Calculated properties

compound & symmetry & case & measured & method & result \\
\hline
monoclinic LiMnO2 & C2/m & - & - & harmonic phonons (r²SCAN+U, with PBEsol+U's Born charges) & ratio of the lowest phonon gap's upper edge to its lower (1 if there is no gap) by r2SCAN+U 1; zero-point energy by r2SCAN+U 67.2 meV per atom; vibrational entropy at 298 K by r2SCAN+U 69.2 J/(mol K); harmonic heat capacity at 298 K by r2SCAN+U 76.4 J/(mol K) \\
M'-YTaO$_4$ & P2/c & - & standard entropy 115.6 J/(mol K) (M' monoclinic, powder, 298 K, cryogenic heat capacity measurements); YTaO4 (C2/c): linear thermal expansion coefficient 10 10⁻⁶/K (polycrystal, 298 to 1673 K, push-rod dilatometry) & PET-OMAD-S (machine-learned potential) & lowest optical phonon at the zone centre (negative if imaginary) 119.2 cm⁻¹; mean linear thermal expansion coefficient at 300 K 8.137 10⁻⁶/K; mean Grüneisen parameter at 300 K 1.331; heat capacity at constant pressure at 300 K 115.68 J/(mol K); entropy at 298.15 K 115.74 J/(mol K) \\
rhombohedral ZrTi$_2$B$_6$ & R$\bar{3}$m & - & - & PET-OMAD-S (machine-learned potential) & mean linear thermal expansion coefficient at 300 K 3.970 10⁻⁶/K; mean Grüneisen parameter at 300 K 0.949; heat capacity at constant pressure at 300 K 139.32 J/(mol K); entropy at 298.15 K 95.76 J/(mol K) \\
rhombohedral KNa$_3$Ca$_4$B$_4$O$_{12}$ & R3 & - & - & a learned potential, harmonic, on a structure that the potential relaxed and DFT didn't & ratio of the lowest phonon gap's upper edge to its lower (1 if there is no gap) by a learned potential 1.02; zero-point energy by a learned potential 84.0 meV per atom; vibrational entropy at 298 K by a learned potential 468 J/(mol K) \\
cubic NaZn$_2$ & Fd$\bar{3}$m & - & - & GGA-PBEsol & lowest optical phonon at the zone centre (negative if imaginary) 105.1 cm⁻¹; mean linear thermal expansion coefficient at 300 K 31.49 10⁻⁶/K; mean Grüneisen parameter at 300 K 1.802; heat capacity at constant pressure at 300 K 76.65 J/(mol K); entropy at 298.15 K 118.02 J/(mol K) \\
ilmenite-type MgGeO$_3$ & - & at 4 GPa & MgGeO3 (R-3) at ambient pressure: linear thermal expansion coefficient 7.77 10⁻⁶/K (333 K, X-ray powder diffraction); MgGeO3 (phase not stated) at ambient pressure: standard entropy 70.5 J/(mol K) (298 K) & GGA-PBEsol & lowest optical phonon at the zone centre (negative if imaginary) 202.1 cm⁻¹; mean linear thermal expansion coefficient at 300 K 6.588 10⁻⁶/K; mean Grüneisen parameter at 300 K 1.253; heat capacity at constant pressure at 300 K 88.65 J/(mol K); entropy at 298.15 K 68.75 J/(mol K) \\
scheelite-type SrMoO4 & I41/a & - & linear thermal expansion coefficient 11.5 10⁻⁶/K (powder, 298 to 1273 K, high-temperature X-ray diffraction), Grüneisen parameter 0.995 (298 K, Hill average from single-crystal elastic constants, ultrasonic pulse), heat capacity 117.1 J/(mol K) (298 K), standard entropy 128.9 J/(mol K) (tetragonal, 298 K) & GGA-PBEsol & lowest optical phonon at the zone centre (negative if imaginary) 90.17 cm⁻¹; mean linear thermal expansion coefficient at 300 K 12.56 10⁻⁶/K; mean Grüneisen parameter at 300 K 1.219; heat capacity at constant pressure at 300 K 116.70 J/(mol K); entropy at 298.15 K 136.08 J/(mol K) \\
Na2Li7As3 & I4/mmm & - & - & r²SCAN, harmonic, at constant volume & harmonic heat capacity at 298 K by r2SCAN 264 J/(mol K) \\
rhombohedral La$_2$ZnCoO$_6$ & R$\bar{3}$ & - & - & PBEsol, harmonic & vibrational entropy at 298 K by PBEsol 229 J/(mol K); lowest phonon among the waves that double the cell (negative if imaginary) by PBEsol 61 cm⁻¹; highest phonon at Γ without the LO shift by PBEsol 666 cm⁻¹; mean phonon frequency by PBEsol 301 cm⁻¹; zero-point energy by PBEsol 55.9 meV per atom; ratio of the lowest phonon gap's upper edge to its lower (1 if there is no gap) by PBEsol 1.04 \\
trigonal PbSiTeO$_6$ & P312 & element: Te & - & PBEsol, harmonic & ratio of the lowest phonon gap's upper edge to its lower (1 if there is no gap) by PBEsol 1.08; zero-point energy by PBEsol 75.0 meV per atom; vibrational entropy at 298 K by PBEsol 169.2 J/(mol K); harmonic heat capacity at 298 K by PBEsol 160.2 J/(mol K); mean frequency of Te's vibrations by PBEsol 251 cm⁻¹; root-mean-square displacement of Te along one axis at 298 K by PBEsol 0.063 Å \\
monoclinic Ba$_2$Ta$_4$Se$_5$S$_3$ & Cm & - & - & PET-MAD, harmonic, on a structure that the potential relaxed and DFT didn't & ratio of the lowest phonon gap's upper edge to its lower (1 if there is no gap) by a learned potential 1.15; zero-point energy by a learned potential 32.5 meV per atom; vibrational entropy at 298 K by a learned potential 472 J/(mol K) \\
orthorhombic ordered Si$_{0.75}$Ge$_{0.25}$O$_2$ & Immm & - & - & PET-OMAD-S (machine-learned potential) & mean linear thermal expansion coefficient at 300 K 4.717 10⁻⁶/K; mean Grüneisen parameter at 300 K 1.219; heat capacity at constant pressure at 300 K 45.39 J/(mol K); entropy at 298.15 K 29.544 J/(mol K) \\
tetragonal PdS & P4$_2$/mmc & - & PdS (P42/m): standard entropy 46 J/(mol K) (298 K) & GGA-PBEsol & entropy at 298.15 K 55.84 J/(mol K) \\
Ba2ThP2S & P-3m1 & - & - & PET-MAD, harmonic (on a structure that the potential relaxed and DFT didn't) & ratio of the lowest phonon gap's upper edge to its lower (1 if there is no gap) by a learned potential 1.23; zero-point energy by a learned potential 26.3 meV per atom; vibrational entropy at 298 K by a learned potential 229.2 J/(mol K); harmonic heat capacity at 298 K by a learned potential 142.8 J/(mol K) \\
tetragonal LaRhGe & I4$_1$md & temperature: 300 & - & self-consistent phonons (a learned potential corrected by PBEsol, on DFT's structure as the potential relaxed it when warm) & vibrational entropy at 300 K by SCPH in a potential corrected to PBEsol 127.8 J/(mol K); temperature from which it is stable by SCPH in a potential corrected to PBEsol 0.0 K \\
antifluorite K2Se & Fm-3m & - & - & GGA-PBEsol & mean linear thermal expansion coefficient at 300 K 26.31 10⁻⁶/K; mean Grüneisen parameter at 300 K 1.284; heat capacity at constant pressure at 300 K 75.39 J/(mol K); entropy at 298.15 K 132.09 J/(mol K) \\
C16 Al$_2$Cu & - & - & linear thermal expansion coefficient 16.1 10⁻⁶/K, heat capacity 73.56 J/(mol K) (290 to 373 K, mean over 17-100 C) & GGA-PBEsol & mean linear thermal expansion coefficient at 300 K 14.80 10⁻⁶/K; thermal expansion coefficient across the c axis at 300 K 12.17 10⁻⁶/K; thermal expansion coefficient along the c axis at 300 K 20.04 10⁻⁶/K; mean Grüneisen parameter at 300 K 1.824; heat capacity at constant pressure at 300 K 70.92 J/(mol K); entropy at 298.15 K 84.42 J/(mol K) \\
CrO(OH) & Pmn21 & - & - & harmonic phonons (r²SCAN+U, with PBEsol+U's Born charges) & ratio of the lowest phonon gap's upper edge to its lower (1 if there is no gap) by r2SCAN+U 1.6; zero-point energy by r2SCAN+U 135.1 meV per atom; vibrational entropy at 298 K by r2SCAN+U 41.2 J/(mol K); harmonic heat capacity at 298 K by r2SCAN+U 54.8 J/(mol K) \\
O2-type lithium cobaltate (LiCoO2) & - & - & LiCoO2 (R-3m): standard entropy 52.44 J/(mol K) (298.15 K, adiabatic calorimetry) & r²SCAN+U, harmonic & ratio of the lowest phonon gap's upper edge to its lower (1 if there is no gap) by r2SCAN+U 1; zero-point energy by r2SCAN+U 81.1 meV per atom; vibrational entropy at 298 K by r2SCAN+U 50.4 J/(mol K) \\
rhombohedral Li$_3$MgCo$_4$O$_8$ & R$\bar{3}$m & - & - & PET-OMat, harmonic, at constant volume, on a structure that the potential relaxed and DFT didn't & harmonic heat capacity at 298 K by a learned potential 304 J/(mol K) \\
chalcopyrite CuAlSe$_2$ & - & - & - & GGA-PBEsol & lowest optical phonon at the zone centre (negative if imaginary) 62.24 cm⁻¹; mean linear thermal expansion coefficient at 300 K 6.405 10⁻⁶/K; mean Grüneisen parameter at 300 K 0.793; heat capacity at constant pressure at 300 K 92.20 J/(mol K); entropy at 298.15 K 134.20 J/(mol K) \\
triclinic Ba$_2$PbTiO$_6$ & P1 & - & - & a learned potential, harmonic, at constant volume, on a structure that the potential relaxed and DFT didn't & harmonic heat capacity at 298 K by a learned potential 207 J/(mol K) \\
Heusler ScPd2In & Fm-3m & - & - & PET-OMAD-S (machine-learned potential) & lowest optical phonon at the zone centre (negative if imaginary) 94.09 cm⁻¹; mean linear thermal expansion coefficient at 300 K 14.97 10⁻⁶/K; mean Grüneisen parameter at 300 K 2.405; heat capacity at constant pressure at 300 K 99.16 J/(mol K); entropy at 298.15 K 157.48 J/(mol K) \\
orthorhombic La$_2$Ni$_2$Sn & Immm & - & - & r²SCAN, harmonic, at constant volume & harmonic heat capacity at 298 K by r2SCAN 122.0 J/(mol K) \\
monoclinic UO$_2$Cl$_2$ & C2/m & - & UO2Cl2 (Pnma): standard entropy 150.5 J/(mol K) (298.15 K), heat capacity 107.9 J/(mol K) (298.15 K, evaluated compilation) & PBEsol, harmonic & ratio of the lowest phonon gap's upper edge to its lower (1 if there is no gap) by PBEsol 1.26; zero-point energy by PBEsol 47.2 meV per atom; vibrational entropy at 298 K by PBEsol 170.0 J/(mol K); harmonic heat capacity at 298 K by PBEsol 106.0 J/(mol K) \\
monoclinic CsSrPd$_3$Sb$_3$ & C2/m & - & - & a learned potential, quasi-harmonic to first order, at constant pressure, on a structure that the potential relaxed and DFT didn't & heat capacity at constant pressure at 300 K by a learned potential 197.6 J/(mol K) \\
Si & - & - & linear thermal expansion coefficient 2.6 10⁻⁶/K (substrate), Grüneisen parameter 0.44 (diamond), heat capacity 19.7 J/(mol K) (cubic, 300 K), standard entropy 18.8 J/(mol K) (diamond, 298 K) & GGA-PBEsol & mean linear thermal expansion coefficient at 300 K 2.281 10⁻⁶/K; mean Grüneisen parameter at 300 K 0.389; heat capacity at constant pressure at 300 K 19.97 J/(mol K); entropy at 298.15 K 19.64 J/(mol K) \\
cubic CaScTcH$_6$ & F$\bar{4}$3m & - & - & PBEsol, quasi-harmonic to first order, at constant pressure & heat capacity at constant pressure at 300 K by PBEsol 126.9 J/(mol K) \\
hexagonal CaCuSb & P$\bar{6}$2m & - & - & PBEsol, quasi-harmonic to first order, at constant pressure & heat capacity at constant pressure at 300 K by PBEsol 75.0 J/(mol K) \\
Ni7Ga9 & P-3m1 & - & - & a learned potential, quasi-harmonic to first order, at constant pressure, on a structure that the potential relaxed and DFT didn't & heat capacity at constant pressure at 300 K by a learned potential 387 J/(mol K) \\
2H-SiC & - & at 2 GPa & SiC (6H, P63mc) at ambient pressure: linear thermal expansion coefficient 4.7 10⁻⁶/K, linear thermal expansion coefficient 4.3 10⁻⁶/K (in the basal plane), heat capacity 26.8 J/(mol K) (300 K); SiC (phase not stated) at ambient pressure: Grüneisen parameter 0.76 (300 K); SiC (α, hexagonal, P63mc) at ambient pressure: linear thermal expansion coefficient 4.8 10⁻⁶/K (single crystal, along c, 293 to 1073 K) & GGA-PBEsol & lowest optical phonon at the zone centre (negative if imaginary) 253.0 cm⁻¹; mean linear thermal expansion coefficient at 300 K 2.130 10⁻⁶/K; thermal expansion coefficient across the c axis at 300 K 2.094 10⁻⁶/K; thermal expansion coefficient along the c axis at 300 K 2.201 10⁻⁶/K; mean Grüneisen parameter at 300 K 0.674; heat capacity at constant pressure at 300 K 27.02 J/(mol K) \\
cubic ordered Cs$_{0.25}$K$_{0.75}$F & Pm$\bar{3}$m & - & - & GGA-PBEsol & mean electronic relative permittivity 2.128; mean linear thermal expansion coefficient at 300 K 38.85 10⁻⁶/K; mean Grüneisen parameter at 300 K 1.884; heat capacity at constant pressure at 300 K 51.08 J/(mol K); entropy at 298.15 K 79.34 J/(mol K); long-wavelength refractive index (mean over directions) 1.459 \\